* Bi2S3 (R-3m): r2SCAN+SOC (remark: The undoped crystal's own electrons and holes change the coefficient by 10 μV/K or more up to 10¹⁹ per cm³ at 600 K and up to 10²⁰ at 900 K, and the second set's often at heavier doping and lower temperature too. Those values, of which some even have their sign reversed, hang on the gap, and on giving electrons and holes the same relaxation time. r2SCAN usually makes a gap too narrow. HSE06 gives these bands a gap of 0.61 eV) thermopower of the undoped material at room temperature assuming DOS-proportional scattering -579 μV/K, thermopower of the undoped material at 600 K assuming DOS-proportional scattering -336 μV/K, thermopower of the undoped material at 900 K assuming DOS-proportional scattering -237 μV/K
* NaPr₂(SO₄)₂F₃ (C2/c, #15): DFT (r2SCAN) principal component of the electric field gradient at the sodium site -0.39 ×10²¹ V/m², η of the EFG at Na 0.69, magnitude of the Na quadrupole coupling constant 0.981 MHz, frequency of the uppermost Na NQR line 0.528 MHz, principal component of the electric field gradient at the sulfur site -0.82 ×10²¹ V/m², η of the EFG at S 0.88
* Pb₂(SO₄)F₂ (lead fluoride sulfate) (C2/c, #15), O vacancy, on the 8f position with (x, y, z) = (-0.01, 0.26, 0.61): hybrid DFT (HSE06) (remark: further charges may be stable) (2+/0) CTL above the VBM 1.62 eV, (2+/0) CTL below the CBM 3.43 eV
* YPd0.476Ni0.524Al (P-62m), random alloy: DFT (r2SCAN) V/N 19 Å³ per atom
* YSiO₂N(210) surface (Pnma, #62): DFT (r2SCAN) surface energy per unit area 1.2 J/m2
* Pb3Hg3SeTe5 (Cm): MACE-MPA-0 (machine-learned potential) E_f -0.2 eV/atom
* Sb₂Se (P4/nmm, #129): rev-vdW-DF2 E_f 0.1 eV/atom
* NiAs-type magnesium telluride: r2SCAN+rVV10 V/N 26 Å³ per atom; vs lab value: MgTe (P63mc): volume = 33.00 Å³/atom (diffraction)
* Sc₃Se (P-6m2, #187): DFT (r2SCAN) largest atomic magnetic moment 0.31 μB, magnetization 0.22 T, absolute spin polarisation at the Fermi level 21 %, ferromagnetic stabilization energy relative to the lowest competing magnetic order 8 meV per magnetic atom
* BaMg₃GeN₄ (Cm, #8), at 600 kelvin: DFT (r2SCAN) phonon frequency at 50% of cumulative κ_lat (grain size 100 nm) 100 cm^-1, phonon frequency at 90% of cumulative κ_lat (grain size 100 nm) 366 cm^-1
* NaInTe2 (I4/mcm): hybrid DFT (HSE06) theoretical band gap Eg 1.4 eV
* Dy₀.₆Hf₀.₄O₁.₇/GaN gate stack: dielectric-dependent PBE0 (remark: a learned potential made the glass; 4f levels left out) theoretical insulator band gap 6.061 eV
* Rb3KZn2Sn2 (Pm): DFT (r2SCAN) Bader partial charge averaged over Rb sites 0.70 e, Bader partial charge averaged over K sites 0.74 e, Bader partial charge averaged over Zn sites -0.27 e, Bader partial charge averaged over Sn sites -1.15 e
* BiB₂O₄F (P3₂, #145), at 300 kelvin: DFT (r2SCAN) third-order force as a percentage of the second-order force for classical thermal displacements 11, Γ_4ph as a percentage of Γ_total for heat-carrying phonons 11, percentage contribution of tunneling to thermal conductivity 13
* Fe₆NiP₄ (P-6m2, #187): DFT (r2SCAN) resistivity–mean free path product along the worst axis 45.8 ×10⁻¹⁶ Ω m²
* FrIF₆ (R-3, #148): DFT (r2SCAN) electron effective mass in the ab plane 3.0 m0, electron effective mass me* along the c direction 4.0 m0
* YPS₄ (yttrium thiophosphate) (P-1, #2): r2SCAN and r2SCAN+rVV10 electronic part of the relative permittivity (εel) 4.89, ionic part of the relative permittivity 3.06, n 2.21, n_max − n_min 0.312, reflectivity below the band gap 0.142, clamped-ion polarisability 19.1 Å³ per formula unit
* Sr₃InO (Pm-3m, #221), biaxial ε∥ = -1%, (001) plane: hybrid DFT (HSE06) V/N 28 Å³ per atom
* Y₄Co₃Ge₈ (Pmm2, #25): DFT (r2SCAN) modulus of elasticity in shear 50.3 GPa, E-modulus 129 GPa, transverse contraction ratio 0.29, ρ_calc 6.75 g/cm^3, bulk modulus of elasticity 101 GPa, universal anisotropy index A^U 0.10
* Y₂RhSi₂ (P4/mbm, #127): PBEsol+DMFT maximum long-time d-shell magnetic moment in the paramagnetic phase 0.045 μB, maximum equal-time d-shell moment 1.195 μB, m*/m_band 1.020
* NiRuIr (Ama2, #40): DFT (r2SCAN) Ni 3d partial density of states at the Fermi level per eV per Ni atom 1.24, Ru 4d partial density of states at the Fermi level per eV per Ru atom 1.27, Ir 5d partial density of states at the Fermi level per eV per Ir atom 0.97
* 4H-silicon carbide, vacancy-Mg pair (V_C–Mg_Si): DFT (r2SCAN) lowest energy found relative to the nearest-neighbour configuration for defects 3.61 Å apart in charge state -2 1.63 eV
* YHfCoAs2 (P63mc): DFT (r2SCAN) barycentre of the filled part of the As 4s band referenced to the valence band edge Ev -12.03 eV, As 4p PDOS per atom integrated over occupied states 3.9, barycentre of the filled part of the As 4p band referenced to the valence band edge Ev -4.10 eV
* RbKRuO₄ (P2₁/m, #11): DFT (r2SCAN) net spin moment 0.0 Bohr magnetons per atom